Computed values

| Compound | Symmetry | System | measured | Method | Remark | Computed E$_{gap}$ [eV] |
|---|---|---|---|---|---|---|
| Hf$_4$TiN$_4$ | I4/m, tetragonal | - | - | PBEsol | - | 0.00 |
| FrNp$_3$O$_9$ | P2/m, monoclinic | - | - | HSE06 | - | 0.00 |
| HfPt2S2Se4 | C2/m | - | - | DD-PBE0 | - | 1.05 |
| CsNaPb$_2$Cl$_6$ | R3, rhombohedral | - | - | HSE06 | - | 3.83 |
| Sr$_2$CmO$_4$ | Pbam, orthorhombic | - | - | r2SCAN | - | 0.57 |
| ScCaIO6 | P-31c | - | - | HSE06 | - | 4.76 |
| ZnMnIn$_2$O$_6$ | R3, rhombohedral | - | - | HSE06 | - | 3.33 |
| Rb$_2$ThPaTe$_4$ | P2/m, monoclinic | - | - | HSE06 | - | 0.00 |
| MgBeCdSe$_3$ | Cc, monoclinic | - | - | mTASK | - | 3.88 |
| TmPdGa | Pnma, orthorhombic | - | - | r2SCAN | 4f levels left out | 0.00 |
| Ti$_4$WRu | P4/mmm, tetragonal | - | - | PBEsol | - | 0.00 |
| Lu2Zr3O9 | P-1 | - | - | HSE06 | - | 5.25 |
| RhCuZn2 | P4/mmm | - | - | r2SCAN | - | 0.00 |
| AsNO | Cc, monoclinic | - | - | HSE06 | - | 4.22 |
| pyrochlore Bi$_2$Ir$_2$O$_7$ | - | - | band gap = 0 eV (a metal, no gap) | r2SCAN | - | 0.00 |
| UNi$_2$As$_2$ | P4/nmm, tetragonal | - | - | r2SCAN | - | 0.00 |
| Pt$_2$AuCu$_5$ | I4/mmm, tetragonal | - | - | r²SCAN+SOC | - | 0.00 |
| Pb2HgUO8 | Pmmm | - | - | HSE06 | - | 0.64 |
| SrCu$_2$O$_2$ | I4$_1$/amd, tetragonal | on the r2SCAN structure | band gap = 3.3 eV (tetragonal, direct) | HSE06 with spin-orbit coupling | - | 3.14 |
| C$_{10}$H$_6$O$_2$N$_2$F$_6$ | P-1, triclinic | - | - | HSE06 | - | 4.03 |
| HfSnGe$_2$O$_8$ | Cm, monoclinic | - | - | HSE06 | - | 4.33 |
| ZrRuIrGa | F-43m, cubic | - | - | HSE06 | - | 0.29 |
| Zr$_3$TiF$_{15}$ | C2/c, monoclinic | - | - | HSE06 | - | 3.11 |
| C$_6$H$_6$CuIN$_2$O | P2$_1$/c, monoclinic | - | - | HSE06 | - | 1.65 |